Simulation summary

crystal	expt.	functional	spin moment at the Fe site [μ_B]
barringerite (diiron phosphide)	ordered moment 1.7 μB (single crystal, for Fe, 77 K, polarized neutron diffraction at liquid-nitrogen temperature)	r2SCAN+rVV10	2.44